First-principles data

Formula & Symmetry & Case & measured & Functional & Remark & Result \\
\hline
Sc$_2$NiAl intermetallic & P4/mmm & (110) surface plane, slab thickness = 11.3 Å & - & HSE06 & - & average DOS within approximately ±0.2 eV of the Fermi level 0.601 states/eV per atom \\
V$_5$Zn$_2$Ga$_2$ intermetallic & C2/m & - & - & r2SCAN & - & n(Ga 4p) per atom summed over filled states 2.9; Ga 4p-band center vs. E$_F$ (occupied states) -3.18 eV \\
amorphous (Al$_2$O$_3$)$_{0.575}$(MgO)$_{0.425}$ & - & - & - & r²SCAN+rVV10 & a learned potential made the glass & harmonic vibrational heat capacity per unit mass at 500 K 1.03 J/(g K); harmonic vibrational heat capacity per unit mass at 600 K 1.08 J/(g K) \\
CuAl3P2Se2 & P-4m2 & - & - & r2SCAN & - & n$_o$ 2.656; n (E ∥ c) 2.715 \\
cerium uranium oxide CeU$_2$O$_7$ & C2/m & - & - & r²SCAN+U & - & modulus of the U atomic spin moment with SO coupling 0.76 μB \\
As4 O9 Y2 (010) surface & P$\bar{1}$ & YO-terminated, with AsO beneath, from the bulk band edges & - & r2SCAN & - & surface electron affinity 2.34 eV \\
Ba2N2I & C2/c & - & - & r²SCAN+rVV10 & - & absolute value of the nuclear quadrupole coupling constant of nitrogen 2.34 MHz; highest NQR transition frequency for N 2.06 MHz; electric field gradient (EFG) V$_{zz}$ at iodine nuclei 9.47 ×10²¹ V/m²; I quadrupolar asymmetry parameter η$_Q$ 0.46; absolute value of the nuclear quadrupole coupling constant of iodine 158 MHz; highest NQR transition frequency for I 45.5 MHz \\
monoclinic CuF$_2$ & - & - & ordered moment = 0.75 μB (monoclinic distorted rutile, for Cu, neutron powder diffraction) & PBE & - & μ$_{spin}$(Cu) 0.62 μB \\
InSb2S4Cl & C2/m & - & - & r²SCAN+rVV10 & - & In phonon band center 118 1/cm; Sb phonon band center 104 1/cm; S phonon band center 232 1/cm; Cl phonon band center 141 1/cm \\
Ag2 Ge1 Hg1 S2 Te2 & C2 & electrons & - & HSE06 with spin–orbit coupling & - & maximum PF/τ at 300 K 3.7 ×10¹⁰ W/(m K² s); maximum PF/τ at 600 K 13 ×10¹⁰ W/(m K² s); maximum PF/τ at 900 K 25 ×10¹⁰ W/(m K² s) \\
TlSn2VCl8 & P-1 & - & - & HSE06 & - & computed bandgap energy 2.38 eV \\
O5 Sb1 V1 & P2$_1$/c & - & - & r2SCAN & - & density 5.51 g/cm3; energy above the convex hull of competing phases 61 meV atom⁻¹; E$_{coh}$ 4.98 eV atom⁻¹ \\